Calculated properties

InNa2Pd4Tl in P4/mmm
functional: r2SCAN
shear modulus: 35 GPa
Young's modulus: 94 GPa

BaCaO4Ti in C2/m
functional: PBE
magnetic moment: 0.00 μB/atom

CaCu5-type LaNi5 in P6/mmm
functional: PBEsol
density: 8.75 g/cm³
states at Fermi level: 0.92 per eV per atom
measured: density = 8.3 g/cm³

cubic Laves phase Pt2Y
functional: PBE
volume: 18.9 Å³/atom
measured: volume = 18.34 Å³/atom (diffraction)

CsMnN in P4/nmm
functional: r2SCAN
magnetic moment: 0.00 μB/atom

LaS8Zr6 in R-3
functional: PBE
density: 4.61 g/cm³
energy above competing phases: 324 meV/atom
cohesive energy: 5.82 eV/atom
states at Fermi level: 1.05 per eV per atom

ZrNF in Fdd2
functional: r2SCAN
volume: 12.6 Å³/atom

As2CsO6Sb in P-3m1
functional: r2SCAN+rVV10
magnetic moment: 0.00 μB/atom

GaHfO6Ta in P312
functional: r2SCAN
electronic permittivity by r2SCAN: 4.64

BiLi2Sn in P4/mmm
functional: r2SCAN+rVV10
width of the hyperbolic range of photon energy: 0.86 eV
chroma C*: 18
lightness L*: 94
redness a*: -2
yellowness b*: 18
least plasma energy over polarisations: 6.17 eV

RuTaVW in F-43m
functional: PBEsol
remark: without LO-TO splitting
highest zone-center phonon: 276 cm-1

AlCoHfRh in P4mm
functional: r2SCAN
volume: 14.4 Å³/atom

Al2AsSb in P-4m2, -2% biaxial strain in the (001) plane
functional: PBE
remark: without LO-TO splitting
highest zone-center phonon: 363 cm-1

CMo2N2Ti in P-6m2
functional: HSE06
theoretical band gap: 0.00 eV

AlSb in F-43m, +1.5% biaxial strain in the (001) plane, other dimensions held
functional: PBEsol
theoretical band gap: 1.07 eV
measured: unstrained AlSb (sphalerite, F-43m): band gap = 1.6 eV (298 K)

C15 LaPt2 in Fd-3m
functional: PBEsol
Poisson's ratio (Hill average): 0.309
longitudinal speed of sound in a polycrystal: 4.165 km/s
transverse speed of sound in a polycrystal: 2.192 km/s
elastic Debye temperature: 271.8 K
measured: Debye temperature = 236 K

Y4Mg3Co2 in P2/m
functional: r2SCAN
largest atomic moment: 1.30 μB
magnetisation: 0.00 T
size of the spin polarisation at Fermi level: 0.0 %
lead of parallel spins over the best other order: -3 meV per magnetic atom

TlHg5Cl11 in C2/m
functional: HSE06
theoretical least direct gap: 4.27 eV

palladium thiophosphate in P-3m1, neutral P-site vacancy, 26-atom host supercell, chemical potentials taken from the elemental phases
functional: PBE
remark: doubtful: it includes the strain energy of another functional's geometry
formation energy: 2.41 eV

NTiW in I41md
functional: PBEsol
density: 11.60 g/cm³
mean distance to the nearest neighbour: 2.067 Å
lattice constant a: 4.209 Å
lattice constant c: 7.944 Å
mean distance from the W site to its 3 nearest neighbours: 2.096 Å

Cd2MnS3 in Cm
functional: r2SCAN
magnetic moment: 0.00 μB/atom

brucite (H2MgO2), sheared by +3.6% between the [11-20] and [1-100] axes
functional: r2SCAN+D3(BJ)
energy relative to the unstrained cell: 2.078 meV/atom
shear stress: 2.388 GPa

As2Ca2Zn in I4/mmm
functional: PBEsol+D3(BJ)
theoretical band gap: 0.00 eV

Cs3AgAu2Sb2 in C2/m
functional: HSE06
volume: 38.5 Å³/atom

Mg2ZnBN3 in P-6m2
functional: HSE06
theoretical band gap: 2.10 eV

lithium-doped ZnSe with a dopant concentration of 10^15.87 cm⁻³, grown at 1000 °C and anion share 0.45
functional: VASP (PBEsol)
remark: in holes, at the solubility limit
log10 of the doping limit per cm³: 18.98

Al2P4Zn in Pna21
functional: r2SCAN
magnetic moment: 0.00 μB/atom

hexagonal magnesium diboride, -0.8% axial strain in the [0001] direction
functional: PBEsol
density of states within about 0.2 eV of the Fermi level: 0.232 states/eV per atom
mean Fermi velocity: 8.483 10⁵ m/s
Drude plasma energy (mean over directions): 7.157 eV
Drude plasma energy (in the basal plane): 7.206 eV
Drude plasma energy (along c): 7.058 eV
resistivity times mean free path, ρλ (mean over directions): 8.926 10⁻¹⁶ Ω m²
measured: MgB2 (P6/mmm): plasma energy = 6.3 eV (roughly, along c, from the spectral weight below 1.7 eV, at room temperature, by ellipsometry and reflectivity, on a single crystal); unstrained MgB2 (P6/mmm): plasma energy = 6.3 eV (in the basal plane, 295 K, ellipsometry and reflectivity)

Nd(OH)3·H2O in P21/m
functional: a learned potential, harmonic, on a structure that the potential relaxed and DFT didn't
lowest optical phonon at Γ (negative if imaginary) by a learned potential: 101 cm⁻¹
highest phonon at Γ without the LO shift by a learned potential: 3837 cm⁻¹
lowest phonon among the waves that double the cell (negative if imaginary) by a learned potential: 17 cm⁻¹
most imaginary phonon (negative, or 0 if there is none) by a learned potential: 0 cm⁻¹
top of the phonon spectrum by a learned potential: 3840 cm⁻¹
mean phonon frequency by a learned potential: 1013 cm⁻¹

NaSbTe2 in Fd-3m
functional: r2SCAN
magnetic moment: 0.00 μB/atom

Sr3Ag in Pm-3m
functional: PBE
volume: 40.9 Å³/atom

MoW2 in I4/mmm
functional: PET-OMAD-S (machine-learned potential)
lowest optical phonon at the zone centre (negative if imaginary): 143.8 cm⁻¹